First-principles data

| compound | space group | case | method | remark | volume per atom [Å^3/atom] | experimental value |
|---|---|---|---|---|---|---|
| BiFeIn2O6 | R3 | - | r2SCAN+U | - | 13 | - |
| YAu2Ge | Cmcm, #63 | - | r²SCAN | - | 20 | - |
| Ag4CuSe4 | P1, #1 | - | r2SCAN+rVV10 | - | 22 | - |
| C2H6N8O5 | P-1 | - | r2SCAN+rVV10 | - | 9 | volume = 9.74 Å³/atom (173 K, diffraction) |
| CrRuP | Pnma, #62 | - | r²SCAN | - | 13 | - |
| NaCu2O3 | Cmmm, #65 | - | r2SCAN+U | - | 12 | - |
| Ba2NpO5 | C2/c, #15 | - | r²SCAN | - | 18 | - |
| Sc3MgIr8 | P3m1, #156 | - | r²SCAN | - | 16 | - |
| CdSe | P21/m, #11 | at 1.5 GPa | HSE06 | - | 29 | CdSe (P63mc) at ambient pressure: volume = 28.05 Å³/atom (diffraction) |
| SrAl13Bi3Sb10Te | P3m1, #156 | - | r2SCANh | - | 30 | - |
| MgAl2Si10O24 | P1 | - | PBEsol | - | 18 | - |
| KCoP2O7 | P21/c, #14 | - | r2SCAN+U | - | 13 | - |
| Sr3O(OH)4 | P-3m1, #164 | - | r2SCAN+rVV10 | - | 14 | - |
| PdAuZnAl | F-43m, #216 | - | r²SCAN | - | 15 | - |
| NaS2F2 | C2/m | - | r2SCAN+rVV10 | - | 16 | - |
| Ti3Pb | P63/mmc, #194 | - | optB88-vdW | - | 19 | - |
| Dy3CdO2(BH4)2Br4F | P3 | - | r2SCAN+rVV10 | - | 15 | - |
| HfTaNb | P3m1, #156 | - | PET-OMat-S (machine-learned potential) | - | 19 | - |
| Ta3NbRu4 | I4/mmm | -1.6% uniaxial strain along [110] | PBEsol | - | 15 | - |
| YInS3 | P21/m, #11 | - | r²SCAN | - | 28 | - |
| RaMn(AsO4)2 | C2/m, #12 | - | r2SCAN+U | - | 14 | - |
| C6H18N8O6S2 | P-1, #2 | -1.2% (001) biaxial strain | HSE06+D3 | - | 9 | unstrained C6H18N8O6S2 (P-1): volume = 9.19 Å³/atom (100 K, diffraction) |
| AgMnF5 | P-1, #2 | - | r2SCAN+U | - | 14 | - |
| Co5B16 | Pmma, #51 | - | r²SCAN | - | 7 | - |
| Au3Mg | I4/mmm | - | MS1 | - | 17 | Au3Mg (Cmcm): volume = 16.92 Å³/atom (diffraction) |
| ordered Ba0.25Ca0.75Se | P4/mmm, #123 | at 2 GPa | SevenNet-0 (machine-learned potential) | - | 28 | - |
| GeIr2O6 | C2, #5 | spin-unpolarized | r²SCAN | - | 10 | - |
| Al3PAsSb | C222, #21 | - | r²SCAN | - | 24 | - |
| CuIn2WO4 | P-1 | - | r²SCAN | - | 14 | - |
| Co6SiGe2 | P-62m, #189 | - | HSE06 | doubtful | 13 | - |
| Mn6FeGaO2 | Fm-3m, #225 | - | PBEsol | doubtful: the run may have ended in a false, metastable or unconverged electronic or spin state | 11 | - |
| Nb2Cr4C3 | P4/nmm, #129 | - | r²SCAN | - | 12 | - |